crystal, symmetry, case, measured, theory, remark, result
AgBa8Ni2, "C2/m, No. 12", -, -, r2SCAN meta-GGA, -, ⟨V_Bader⟩(Ba) 50.3 Å3; ⟨V_Bader⟩(Ni) 40.7 Å3; ⟨V_Bader⟩(Ag) 57.0 Å3
Ca3Ge3O12V2, "P-1, No. 2", -, -, r2SCAN+U, -, electron occupation of the 2p subshell per oxygen atom 5.1; normalized first moment of the occupied O 2p projected density of states about the VBM -4.07 eV
4H-CSi, -, C antisite on the Si site next to interstitial H (C(Si)–H(i)), -, HSE06 hybrid DFT, -, "complex binding energy (p-type limit, E_F = E_v, positive means attraction) 1.47 eV; complex binding energy (E_F = E_v + E_g/2, positive means attraction) 1.54 eV; complex binding energy (n-type limit, E_F = E_c, positive means attraction) 0.89 eV; complex binding energy (neutral pair from neutral constituents, positive means attraction) 2.31 eV"
Na2Pd2Se4U, "C2/m, No. 12", -, -, r2SCAN meta-GGA, -, Pd 4d partial density of states at the Fermi level per eV per Pd atom 0.42; U 6d partial density of states at the Fermi level per eV per U atom 0.10; U 5f partial density of states at the Fermi level per eV per U atom 0.59; Se 4p partial density of states at the Fermi level per eV per Se atom 0.20
ordered Ga2S2Te0.5Se0.5, "Imm2, No. 44", -, -, DFT-LDA, -, volume per atom 23.9 Å3/atom
CsCl-type TlI, Pm-3m, -, "TlI (Cmcm): band gap = 2.87 eV (single crystal, 2 K, polarised reflectance)", vdW-DF-cx, -, computed E_gap 1.47 eV
C22H26CdCl2N6O12, "P-1, No. 2", -, -, r2SCAN+rVV10, -, electron effective mass 19.00 m₀
NaRaTiNbO6, F-43m, -, -, r2SCAN + spin-orbit coupling, -, spin-orbit split-off energy 0.017 eV; spin splitting of the valence band 0.00 meV; spin-orbit split-off energy of the conduction band 0.070 eV; spin splitting Δ_CB 0.00 meV
"GdSi contact on Si(100), with B segregation", -, -, -, r2SCAN with HSE06 band edges, this method failed its lab check; 4f levels left out, φ_Bn 0.37 eV; φ_Bp 0.75 eV
K3OI, Pm-3m, "I vacancy, in the growth that favours it most", -, r2SCAN+rVV10 with HSE06 band edges, -, formation energy ΔE_f with the Fermi level at the center of the bandgap 0.43 eV
KO4TaTl2, "Cm, No. 8", (001)-plane biaxial strain: -1%, -, r2SCAN meta-GGA, -, lowest optical-branch frequency at the BZ center (negative for an imaginary mode) 24.12 cm-1; ε_∞ (isotropic average) 3.920; directionally averaged long-wavelength refractive index 1.980
Au3Ba2CuP8, "C2, No. 5", -, -, HSE06 hybrid DFT, -, computed E_gap 0.66 eV
AuPSe3Sn, "P-1, No. 2", -, -, r2SCAN+rVV10, -, B/G 1.71; speed of sound (longitudinal) 2.37 km s⁻¹; transverse elastic wave velocity v_t 1.36 km s⁻¹; average sound velocity 1.51 km s⁻¹; Debye temperature θ_D 151 K; amorphous limit of the lattice thermal conductivity 0.32 W m-1 K-1
Sr2Au4GaGe3, P-4m2, -, -, r2SCAN meta-GGA, -, electron occupation of the 4s subshell per germanium atom 1.7; occupied Ge 4s band center relative to the Fermi level -8.58 eV; electron occupation of the 4p subshell per germanium atom 3.2; occupied Ge 4p band center relative to the Fermi level -3.20 eV
CaF2(110)/BiGaO3(001) interface, -, -, -, r2SCAN+rVV10 with HSE06 band edges, -, VBO (CaF2 relative to BiGaO3) -2.81 eV; CBO (CaF2 relative to BiGaO3) 3.74 eV
GaN2Y3, "P63/mmc, No. 194", -, -, r2SCAN meta-GGA, -, shear modulus G 74 GPa; elastic modulus (E) 182 GPa
La2YAl3, Cmmm, -, -, r2SCAN meta-GGA, -, ⟨V_Bader⟩(La) 25.2 Å3; ⟨V_Bader⟩(Y) 18.1 Å3; ⟨V_Bader⟩(Al) 29.6 Å3
Mn3B7O13F, R3c, -, -, r2SCAN+U, -, frequency of the highest phonon mode 1414 cm-1; highest longitudinal-optic mode frequency at the Brillouin zone centre 1414 cm-1; average phonon frequency 613 cm-1; first-moment Debye temperature 1176 K; maximum phonon gap width Δω_max 170 cm-1; zero-point vibrational energy 114.0 meV per atom
LiOsSiV, "F-43m, No. 216", 189Os Mössbauer effect, -, r2SCAN meta-GGA, -, isomer shift δ at the Os site referred to the iridium-189 source -0.86 mm/s; Os quadrupole interaction eQV_zz 0.00 mm/s
PuGa4, Imma, -, -, r2SCAN meta-GGA, -, electron occupation of the 4p subshell per gallium atom 1.8; occupied Ga 4p band center relative to the Fermi level -3.42 eV
ordered Cd0.5Hg0.5S0.5Se0.5, "Pmm2, No. 25", -, -, PBEsol+D3(BJ), -, volume per atom 26.0 Å3/atom
film of As2Te3(201) on Sc2Te3(001), -, -, -, r2SCAN+rVV10, -, ideal work of separation 0.31 J/m2; shortest distance across the interface 3.11 Å; interface dipole (ID) -0.50 eV
AlB2BiO6, "R-3, No. 148", -, -, r2SCAN0, -, computed E_g^dir 6.91 eV; crystallographic density D_x 5.86 g/cm³; formation energy with respect to competing phases 15 meV per atom
YPt2Ga3, C2/m, -, -, r2SCAN meta-GGA, -, volume per atom 17.9 Å3/atom
Cl2ILi2Tl, "I-42m, No. 121", -, -, r2SCAN meta-GGA, -, computed smallest direct gap 3.738 eV
rock-salt CoO, "Fm-3m, No. 225", -, -, r2SCAN+U, -, magnetic polarization J 0.00 T; magnetic energy difference ΔE = E_other − E_FM (lowest-energy other order) -69.2 meV per magnetic atom
GeYZn2, "P4/mmm, No. 123", -, -, r2SCAN meta-GGA, -, width of the photon-energy range with hyperbolic dispersion 0.00 eV; average interband ε₂ between 800 and 2500 nm 27
Bi3AsS3, P21/m, holes, -, HSE06 + spin-orbit coupling, -, peak relaxation-time-normalized power factor at 300 K 12 ×10¹⁰ W/(m K² s); peak relaxation-time-normalized power factor at 600 K 31 ×10¹⁰ W/(m K² s); peak relaxation-time-normalized power factor at 900 K 53 ×10¹⁰ W/(m K² s)
F3Rh, "R-3c, No. 167", -, -, HSE06+BSE, -, excitation energy of the lowest-lying bright excitonic state 2.936 eV
Cr3O4, "I41/amd, No. 141", "double counting: following, kelvin: 600", -, "PBEsol+DMFT at 600 K, paramagnetic", -, paramagnetic bandgap E_g calculated with DMFT 2.0 eV; largest screened local moment along one axis from paramagnetic DMFT 3.90 Bohr magnetons; largest instantaneous local magnetic moment along one axis from DMFT 3.93 Bohr magnetons
CaF8LiPu, "C2, No. 5", -, -, r2SCAN+U, -, ΔH_f -3.54 eV per atom
Na2NpO3, C2/m, -, -, r2SCAN meta-GGA, -, Np spin moment magnitude (with SOC) 2.46 Bohr magnetons